Q: What does r2SCAN+rVV10 give for a sheet of BP (space group P6₃/mmc) (2L)?
A: The cleavage energy is 0.33 J/m2.

Q: What does MACE-MPA-0 (machine-learned potential) give for rutile GeO₂ (space group P4₂/mnm)?
A: The atomic volume is 9.7 Å^3/atom.
In experiments on it, the volume is 9.21 Å³/atom (diffraction).

Task: estimate the TASK result for rock-salt SrS (space group Fm3̄m).
Answer: theoretical minimum direct band gap 4.407 eV
When it is measured, the smallest direct gap is 4.83 eV (NaCl structure, 2 K, at X).

Task: estimate the r2SCAN+rVV10 result for MgCoTe2 (space group I-42d).
Answer: formation enthalpy -0.46 eV/atom

Task: estimate the GGA-PBEsol result for TiSnSb (space group Pnma).
Answer: formation enthalpy -0.33 eV/atom

Q: What does r2SCAN meta-GGA give for C15 YIr₂?
A: The atomic volume is 17.9 Å^3/atom.
In the lab, it shows a volume of 17.75 Å³/atom (diffraction).

Task: estimate the GGA-PBE result for CaY₃Au₄ (space group Im3̄m).
Answer: atomic volume 23.5 Å^3/atom

Task: estimate the HSE06 hybrid DFT result for PbO (space group Cmcm).
Answer: theoretical min. direct gap 2.93 eV
Experimentally, PbO (P4/nmm) has a smallest direct gap of 2.84 eV (300 K, optical absorption).

Task: estimate the r2SCAN meta-GGA result for LiMn2Ge2 (space group I4/mmm).
Answer: crystal density 4.93 g/cc, energy relative to the most stable decomposition products 77 meV/atom, cohesive energy per atom 3.32 eV/atom and electronic DOS g(E_F) 0.41 per eV per atom

Task: estimate the r2SCAN meta-GGA result for Li₉Ir₅Ga₄ (space group P3̄m1).
Answer: magnetization M 0.00 μ_B/atom

Q: What does GGA-PBEsol give for cubic K2SiF6 (space group Fm-3m) (at 12 GPa)?
A: The softest optical mode frequency at q = 0 (negative if unstable) is 155.4 1/cm, the average lattice thermal conductivity at 300 K is 5.400 W/(m·K) and the isotopically pure lattice thermal conductivity κ_pure at 300 K, averaged over x, y and z is 5.421 W/(m·K).

Task: estimate the LDA (VWN) result for Ta₃AlC₂ (space group P6₃/mmc).
Answer: density of states within about 0.4 eV of the Fermi energy 0.203 states/eV per atom